Simulation summary

- VPd$_{4}$Pt$_{3}$ in Immm, no. 71: r2SCAN with spin–orbit coupling vanadium orbital moment m$_{orb}$ for S ∥ c 0.042 μB
- LiBiO2 in Pmn21: HSEsol computed smallest direct gap 2.08 eV, density 7.24 g/cc, decomposition energy ΔE$_{d}$ (compound minus competing phases) 54 meV/atom
- Ca$_{2}$CuO$_{3}$ in Immm, no. 71, at a pressure of 20 GPa: DFT-HSE06 V/N 10.9 Å³/atom [experimental value: Ca2CuO3 (Immm) at ambient pressure: volume 12.56 Å³/atom (diffraction)]
- La$_{2}$CuSi in Fm-3m, no. 225: optB88-vdW average DOS within approximately ±0.2 eV of the Fermi level 0.898 states/eV per atom, mean magnitude of the group velocity on the Fermi surface 2.700 10⁵ m/s